Simulation summary

[r2SCAN+rVV10] KSc18Te21 [P-62m]: formation energy = -1.39 eV per atom
[r2SCAN+rVV10] monoclinic Nb2O6Se [No. 5], spin polarization neglected: formation energy = -2.32 eV per atom
[r2SCAN+U] Fe7Ti5O18 [P1]: formation energy = -2.43 eV per atom
[PET-OMat-S (machine-learned potential)] orthorhombic Nb3W intermetallic [No. 71]: formation energy = -0.01 eV per atom
[hybrid DFT (HSE06)] tetragonal GaGe2P [No. 122] (remark: doubtful: it includes the strain energy of another functional's geometry): formation energy = -0.06 eV per atom
[r2SCAN+rVV10] monoclinic sodium silver calcium chloride Na2Ag2CaCl6 [No. 12]: formation energy = -1.76 eV per atom
[MS-B86bl] LaIrSbO6 [P312]: formation energy = -1.67 eV per atom
[rev-vdW-DF2] monoclinic vanadium tin selenide VSn2Se6 [No. 12]: formation energy = -0.40 eV per atom
[DFT (r2SCAN)] rhombohedral LaCoRh2Ga4 intermetallic [No. 166]: formation energy = -0.62 eV per atom
[DFT (r2SCAN)] V13Al3 [Amm2]: formation energy = -0.18 eV per atom
[DFT (r2SCAN)] hexagonal titanium molybdenum gallium carbide Ti2Mo2GaC3 [No. 194]: formation energy = -0.64 eV per atom
[PET-OMAD-S+D3(BJ) (machine-learned potential)] BiGaSe3 [R3m]: formation energy = -0.38 eV per atom
[r2SCAN+SOC] tetragonal strontium zinc silicide SrZn4Si3 [No. 123]: formation energy = -0.19 eV per atom
[r2SCAN+rVV10] CsKPdTe2 [Imm2]: formation energy = -0.93 eV per atom
[r2SCAN+rVV10] orthorhombic uranium tin telluride USnTe4 [No. 36]: formation energy = -0.61 eV per atom
[MACE-MPA-0 (machine-learned potential)] tetragonal Ta2Cu3IrAl2 intermetallic [No. 99]: formation energy = -0.28 eV per atom
[r2SCAN+rVV10] monoclinic cobalt manganese telluride Co2MnTe6 [No. 12]: formation energy = -0.22 eV per atom
[DFT (r2SCAN)] orthorhombic B2CN [No. 38]: formation energy = -0.32 eV per atom
[PBE0] monoclinic dibismuth trimolybdenum dodecaoxide [No. 14]: formation energy = -1.73 eV per atom
[hybrid DFT (HSE06)] NbMoCo [P1] (remark: doubtful: it includes the strain energy of another functional's geometry): formation energy = 0.39 eV per atom
[rev-vdW-DF2] rhombohedral C3Ge5 [No. 160] (remark: doubtful: it includes the strain energy of another functional's geometry): formation energy = 0.47 eV per atom
[DFT (r2SCAN)] cubic Ba12Zn6Al intermetallic [No. 204]: formation energy = -0.11 eV per atom
[DFT (r2SCAN)] tetragonal zirconium iron germanide Zr8Fe3Ge [No. 89]: formation energy = -0.18 eV per atom
[r2SCAN+rVV10] monoclinic cesium plutonium vanadium sulfide CsPuVS4 [No. 11]: formation energy = -1.57 eV per atom
[DFT (r2SCAN)] orthorhombic lithium metaniobate [No. 62]: formation energy = -2.76 eV per atom; vs measured: LiNbO3 (rhombohedral, R3c): formation enthalpy = -2.782 eV/atom (powder, 298 K, oxide melt solution calorimetry with thermochemical cycle)
[r2SCAN+rVV10] cubic rhodium beryllium germanide Rh2BeGe [No. 225]: formation energy = -0.60 eV per atom
[DFT (r2SCAN)] hexagonal magnesium gallium silicide Mg14GaSi [No. 187]: formation energy = 0.01 eV per atom
[DFT (r2SCAN)] RbNaNiAs2 [Cmcm]: formation energy = -0.51 eV per atom
[DFT (r2SCAN)] trigonal ScHfNi2Sn2 intermetallic [No. 156]: formation energy = -0.59 eV per atom
[DFT (PBEsol)] monoclinic O2Sc3Se2 [No. 12]: formation energy = -2.41 eV per atom
[r2SCAN+rVV10] C28H36O2S4Si2 [P-1]: formation energy = -0.12 eV per atom
[DFT (r2SCAN)] RhPdBi [P4/nmm]: formation energy = -0.17 eV per atom